Calculated properties

rhombohedral bismuth ferrite
functional: r²SCAN+rVV10
largest spin moment on one atom: 3.874 μB
experimental value: ordered moment = 3.8 μB (for Fe, approximate)

FeInCl6 (space group No. 2)
functional: r2SCAN
remark: doubtful: the result may have an error that comes from the set-up or the analysis
largest spin moment on one atom: 4.020 μB

Cu3As2O8 (space group No. 2)
functional: r2SCAN
remark: not the ground state
largest spin moment on one atom: 0.723 μB

OsMnCsO6 (space group No. 149)
functional: MS-PBEl
largest spin moment on one atom: 2.702 μB

CsK2RhO2 (space group I4/mmm)
functional: vdW-DF-cx
largest spin moment on one atom: 1.267 μB

strontium nickelate (space group No. 62), (001) surface plane, 8.0 Å thick
functional: HISS
largest spin moment on one atom: 1.053 μB

manganese(II) fluoride (space group No. 139)
functional: HISS
largest spin moment on one atom: 4.589 μB
experimental value: MnF2 (rutile, P42/mnm): ordered moment = 4.98 μB (for Mn, extrapolated to 0 K)

ReCl2Br2 (space group No. 71)
functional: r²SCAN+D3(BJ)
largest spin moment on one atom: 1.200 μB

VMgI4 (space group No. 10)
functional: HSE06+D3(BJ)
largest spin moment on one atom: 2.796 μB

iron vanadate (space group No. 119)
functional: MS1
largest spin moment on one atom: 3.954 μB
experimental value: FeVO4 (P-1): ordered moment = 4.51 μB (for Fe, the largest of three sites, along the ellipse's major axis, at 2 K, by neutron diffraction)

ZrMnO3 (space group No. 161)
functional: PBEsol
largest spin moment on one atom: 4.282 μB

CuCrS2 (space group R3m), (11-20) surface, 3.5 Å film
functional: SCAN
largest spin moment on one atom: 3.102 μB

ordered Mg0.5Cd0.5Mn2Te3 (space group No. 156), with the lattice vectors of MgCdZn4Te6
functional: HSEsol
largest spin moment on one atom: 4.520 μB

ordered MnSe0.2Te0.8 (space group No. 119), spins antiparallel between neighbouring (110) planes
functional: r2SCAN
largest spin moment on one atom: 4.463 μB
energy relative to the ferromagnetic start: -105.4 meV per Mn atom

GdCuSTe (space group R-3m), +1% uniaxial strain along [0001], other dimensions held
functional: HSE06
largest spin moment on one atom: 6.871 μB

MoMgF6 (space group No. 12)
functional: vdW-DF-C09
largest spin moment on one atom: 1.585 μB

MnLi2Cl4 (space group No. 121), +0.8% (001) biaxial strain
functional: WC
largest spin moment on one atom: 4.282 μB

PbCoIrO6 (space group No. 162)
functional: HSE06
largest spin moment on one atom: 0.930 μB

K2CoF2Br2 (space group C2/m), +2% biaxial strain in the (001) plane
functional: HSE06
largest spin moment on one atom: 2.635 μB
mean in-plane stress, positive in tension: 0.824 GPa

V2CuF12 (space group No. 2), nanosheet, 2-layer-thick film
functional: r²SCAN+D3(BJ)
largest spin moment on one atom: 0.794 μB

FeCa4O5 (space group No. 87), (100) surface plane, 14.7 Å thick
functional: HSE06
largest spin moment on one atom: 3.565 μB

VPt2S6 (space group R-3), spins alternating (10-10) planes
functional: r2SCAN
largest spin moment on one atom: 1.183 μB

FeGaO4 (space group I41md)
functional: r2SCAN
largest spin moment on one atom: 2.293 μB

manganese selenide (space group No. 194), moments aligned ↑↑↓↓
functional: r2SCAN
remark: doubtful: it relaxed to a cell whose proportions differ from the given one's by over 8%
largest spin moment on one atom: 4.436 μB
energy relative to the parallel start: -96.41 meV per Mn atom